crystal & space group & theory & remark & result & experiment \\
\hline
epsilon-hafnium(II) hydride & - & DFT-LDA & - & in-plane ρλ product 18.79 10⁻¹⁶ Ω m²; ρλ along the c-axis 17.61 10⁻¹⁶ Ω m² & - \\
K2Na3InO4 & Pnnm & DFT (r2SCAN) & - & D_calc 3.28 g/cc; formation energy with respect to competing phases -9 meV per atom; crystal binding energy relative to isolated atoms 3.42 eV atom⁻¹ & - \\
Al3Cu & Pm-3m & DFT (PBEsol) & doubtful & mixing energy relative to Cu and Al in the Fm-3m structure -34.60 meV per atom & - \\
cesium hexafluoroniobate(V) & R-3 & DFT (PBEsol) & - & D_calc 3.860 g/cc; average nearest-neighbor distance 2.055 Å; lattice constant a 7.916 Å; lattice constant c 8.082 Å; ⟨d⟩ from the Nb site to its 6 NNs 1.906 Å & a = 7.866, c = 8.162 Å (diffraction structure determination) \\
PdBr2 & C2/m & hybrid DFT (HSE06) & - & theoretical band gap 1.64 eV & - \\
cubic pyrochlore cadmium niobate & - & DFT (r2SCAN) & - & D_calc 6.19 g/cc; formation energy with respect to competing phases 13 meV per atom; crystal binding energy relative to isolated atoms 5.52 eV atom⁻¹ & density = 6.28 g/cm³ (cubic, 298 K) \\
CaInF3 & R3m & DFT (r2SCAN) & - & static ε_r 10.7 & - \\
Ge2BrCl3 & Pc & hybrid DFT (HSE06) & - & theoretical band gap 3.70 eV & - \\
Ni2InSb & Pmn21 & DFT (PBE) & - & formation enthalpy -0.15 eV atom⁻¹ & - \\
K3CdTl5 & Cmcm & r2SCAN+rVV10 & - & D_calc 6.52 g/cc; formation energy with respect to competing phases 24 meV per atom; crystal binding energy relative to isolated atoms 1.90 eV atom⁻¹; D(E_F) 0.24 per eV per atom & - \\
hexagonal lanthanum oxysulphide & P-3m1 & GW (G0W0@PBE) & - & theoretical E_g (direct) 4.981 eV & - \\
TbHfF7 & P21/m & DFT (PBE) & - & D_calc 5.39 g/cc; formation energy with respect to competing phases -19 meV per atom & - \\